{"compound": "3R-WS2", "space_group": "R3m", "system": "electrons", "method": "HSE06 with spin–orbit coupling", "largest ratio of power factor to scattering time at 300 K with a thermopower of at least 100 μV/K in magnitude [×10¹⁰ W/(m K² s)]": 22}
{"compound": "NbPdSe5", "space_group": "Cmcm", "method": "HSE06", "calculated energy band gap [eV]": 0.0}
{"compound": "Ba2CaCrN4", "space_group": "Pmmn", "method": "r2SCAN", "mean Bader atomic volume of barium [Å³]": 25.5, "mean Bader atomic volume of calcium [Å³]": 14.3, "mean Bader atomic volume of chromium [Å³]": 8.0, "mean Bader atomic volume of nitrogen [Å³]": 17.6}
{"compound": "Zr2AuAg", "space_group": "P4mm", "system": "(110) surface, 4.9 Å film", "method": "r2SCAN", "⟨dNN⟩ [angstrom]": 2.809, "film thickness t from the outermost nuclear positions [angstrom]": 2.923, "minimum interatomic distance [angstrom]": 2.750}
{"compound": "Y4Sc3GaC4O4", "space_group": "Pm", "method": "r2SCAN", "remark": "doubtful", "hole eff. mass (directional harmonic avg.) [m₀]": 1.102}
{"compound": "Rb2TeS2", "space_group": "Cmc2_1", "method": "LDA", "volume [Å^3/atom]": 29}
{"compound": "MTT-type zeolite silicon(IV) oxide", "space_group": "Pmmn", "measured": "SiO2 (P42/mnm): optical gap 8.75 eV (single crystal, 290 K, optical absorption threshold)", "method": "r2SCAN", "calculated smallest direct gap [eV]": 6.20}
{"compound": "YSc2Mg3", "space_group": "P4/mmm", "method": "r2SCAN", "μ0M [T]": 0.023, "spin polarisation at the Fermi level [%]": 3}